DFT results

Compound	Space group	System	Theory	Remark	Result	measured
La<sub>23</sub>CmCu<sub>24</sub>Bi<sub>32</sub>	I-4	-	r²SCAN+rVV10	with spin-orbit coupling	energy above competing phases 32 meV/atom	-
Pr<sub>7</sub>Pt<sub>3</sub>	P6<sub>3</sub>mc	-	DFT (r2SCAN)	-	formation energy -0.8 eV/atom	-
NbW2MoS8	Pmm2	-	r²SCAN+rVV10	-	states at the Fermi level per eV per atom of its element (Nb 4d) 0.86; states at the Fermi level per eV per atom of its element (W 5d) 0.40; states at the Fermi level per eV per atom of its element (Mo 4d) 0.096; states at the Fermi level per eV per atom of its element (S 3p) 0.082	-
AgCuZnGeTe<sub>4</sub>	I-4	-	MACE-MPA-0 (machine-learned potential)	-	lowest optical phonon at the zone centre (negative if imaginary) 38.70 cm⁻¹	-
VSO<sub>4</sub>	Cmcm	-	DFT (r2SCAN)	-	density 3.56 g/cm³; energy above competing phases 138 meV/atom; cohesive energy 4.97 eV/atom	-
C<sub>12</sub>H<sub>10</sub>Cl<sub>2</sub>N<sub>2</sub>Zn	P-1	-	r²SCAN+rVV10	-	electrons per atom (filled shells, C 2p) 2.8; band centre from the valence band top (filled shells, C 2p) -4.90 eV; electrons per atom (filled shells, Cl 3p) 5.7; band centre from the valence band top (filled shells, Cl 3p) -1.26 eV	-
Zr<sub>3</sub>VCN	Imm2	-	DFT-PBEsol	-	lowest optical phonon at the zone centre (negative if imaginary) 159.6 cm⁻¹	-
Ti<sub>2</sub>IrAu<sub>2</sub>	Cmmm	-	DFT (r2SCAN)	-	field gradient Vzz (Ti) 0.73 ×10²¹ V/m²; field gradient's asymmetry (Ti) 0.29; quadrupole coupling size (Ti) 4.37 MHz; highest NQR line (Ti) 0.928 MHz	-
87R-SiC	R3m	-	hybrid DFT (HSE06)	-	lattice constant a 3.074 Å; lattice constant c 218.7 Å; density 3.238 g/cm³; mean distance to the nearest neighbour 1.882 Å; shortest distance from Si to its first shell of neighbours 1.881 Å; longest distance from Si to its first shell of neighbours 1.890 Å	a = 3.073, c = 218.657 Å (87R, hexagonal axes); SiC (6H, P63mc): density 3210 kg/m³ (300 K)
Pt2AuZn	P4/mmm	-	DFT (r2SCAN)	-	formation energy -0.3 eV/atom	-
CuCo<sub>4</sub>S<sub>8</sub>	F-43m	-	DFT (r2SCAN)	-	plasma frequency 2.29 eV; rms Fermi velocity 2.19 ×10⁵ m/s; resistivity times mean free path 23.7 ×10⁻¹⁶ Ω m²	-
Ge<sub>6</sub>H<sub>14</sub>O<sub>5</sub>	C2	at 3 GPa	HSE06+D3	-	theoretical smallest direct gap 4.597 eV	-
MnCoSn<sub>4</sub>	C2/m	rhodium substitutional on cobalt (RhCo), 1 in 4	vdW-DF2	doubtful: it includes the strain energy of another functional's geometry	substitution energy -1.3 eV	-
BaY<sub>2</sub>ZnO<sub>5</sub>	Pnma	(001) face, terminated by BaO over Y, from the bulk band edges	DFT (r2SCAN)	-	surface electron affinity 0.2 eV	-
MnO<sub>2</sub>	I4/m	-	r²SCAN+U+rVV10	-	volume 11 Å³/atom	volume 11.43 Å³/atom (diffraction)
Ba<sub>3</sub>CuAu<sub>3</sub>	Imm2	-	DFT (r2SCAN)	-	resistivity times mean free path along worst axis 27.1 ×10⁻¹⁶ Ω m²	-